Crystal, Space group, Case, experiment, Method, Remark, Result
rhombohedral NiS2O6, "R3, rhombohedral", -, -, r2SCAN+U+rVV10, -, hole effective mass in the ab plane 12 m_0; mh* (∥ c) 1.5 m_0
tetragonal Ni5ScP, "P4/mmm, tetragonal", -, -, r2SCAN meta-GGA, -, cell volume per atom 12.0 Å3/atom
BaSrTi2O6, P4/mmm, -, "BaSrTi2O6 (alloy, Pm-3m): band gap 3.46 eV (film, optical absorption edge)", r2SCANh, -, calculated energy band gap 3.05 eV
monoclinic ordered Hg0.25Zn0.75Se0.5Te0.5, "Cm, monoclinic", -, -, Stillinger-Weber (force field), -, bulk modulus B0 62 GPa
orthorhombic Ag6Y5La, "Cmmm, orthorhombic", -, -, r2SCAN meta-GGA, -, lanthanum 5d density of states at the Fermi energy per eV per lanthanum atom 0.97; lanthanum 4f density of states at the Fermi energy per eV per lanthanum atom 0.11; yttrium 4d density of states at the Fermi energy per eV per yttrium atom 0.82; silver 4d density of states at the Fermi energy per eV per silver atom 0.058
orthorhombic PtLa5Ge2, "Pbam, orthorhombic", -, -, r2SCAN meta-GGA, -, DOS at the Fermi level 0.62 per eV per atom
orthorhombic RhBa5, "Pmma, orthorhombic", -, -, r2SCAN meta-GGA, -, barium 5d density of states at the Fermi energy per eV per barium atom 0.71; rhodium 4d density of states at the Fermi energy per eV per rhodium atom 0.22
hexagonal AlAuSc4C2, "P-6m2, hexagonal", -, -, r2SCAN meta-GGA, -, absorption cross section per unit volume of a small sphere in water from 400 to 700 nm 18 μm²/μm³; absorption cross section per unit volume of a small sphere in water from 700 to 1350 nm 7.6 μm²/μm³
orthorhombic B5N3Sb2, "Imm2, orthorhombic", -, -, r2SCAN meta-GGA, -, calculated energy band gap 0.00 eV
tetragonal GaCoMg2Sr, "P4/mmm, tetragonal", -, -, r2SCAN meta-GGA, -, DOS at the Fermi level 0.35 per eV per atom
orthorhombic ZnHf5B8, "Pmmm, orthorhombic", -, -, r2SCAN meta-GGA, -, calculated density 11.29 g/cm³; ΔE vs. competing phases 7 meV atom⁻¹; cohesive energy of the solid 6.86 eV atom⁻¹; N(EF) 0.10 per eV per atom
tetragonal NbTiScO6, "P-42_1m, tetragonal", nonmagnetic calculation, -, r2SCAN meta-GGA, -, ΔEf -3.31 eV atom⁻¹
Ba2LaTaO6, P21/c, +4.5% shear strain between [001] and [010], -, MACE-MPA-0 (machine-learned potential), -, strain energy 3.855 meV atom⁻¹; shear stress σs 1.799 GPa
rhombohedral ordered AlP0.5Sb0.5, "R3m, rhombohedral", "-4.5% equibiaxial strain in (10-10), other strain components zero", -, r2SCAN meta-GGA, -, calculated direct band gap 0.735 eV
hexagonal Pd2AsTe, "P-6m2, hexagonal", "(11-20) slab, 6.0 Å slab", -, WC, doubtful: it includes the strain energy of another functional's geometry, surface energy γ 0.80 J m⁻²
YPtIn5, P4/mmm, -, -, r2SCAN meta-GGA, -, real relative permittivity (n² − k²) at 633 nm -3.3; imaginary part of the dielectric function at 633 nm 29
tetragonal Mn2Cr3Li13Si10HF10, "P4mm, tetragonal", -, -, r2SCAN meta-GGA, -, cell volume per atom 9.9 Å3/atom
MnSe, P63mc, -, -, r2SCAN meta-GGA, -, hole effective mass in the ab plane 0.99 m_0; mh* (∥ c) 7.7 m_0
tetragonal ordered CaPt2Ge1.5Si0.5, "P-4m2, tetragonal", "(100) slab, CaPt2Ge2 termination above CaPt2GeSi", -, r2SCAN meta-GGA, -, work function φ 4.08 eV
monoclinic MnMg3Li2O6, "C2/m, monoclinic", -, -, r2SCAN+U, -, E_hull 45 meV atom⁻¹; calculated density 3.77 g/cm³
Zr4Ga3Ge, Pmm2, -, -, r2SCAN meta-GGA, -, unscreened intraband plasma energy 3.90 eV; lowest principal unscreened plasma frequency 2.84 eV; lowest-energy plasmon 16.25 eV; solar absorptance of an opaque sample 50 %; luminous transmittance T_lum for a 10 nm thin film 28 %; hyperbolic window width 0.00 eV
tetragonal Zn5Ta4, "I4/mmm, tetragonal", -, -, r2SCAN meta-GGA, -, DOS at the Fermi level 0.43 per eV per atom
rhombohedral Ga2Au4Cu, "R-3m, rhombohedral", -, -, r2SCAN meta-GGA, -, first-neighbor distance r(Au–Ga) 2.60 Å; first-neighbor distance r(Cu–Au) 2.70 Å
tetragonal Fe4NbTi5, "P4/mmm, tetragonal", -, -, r2SCAN meta-GGA, -, reflectivity for light of wavelength 450 nm 57 %; reflectivity for light of wavelength 550 nm 59 %; reflectivity for light of wavelength 633 nm 58 %; reflectivity for light of wavelength 650 nm 58 %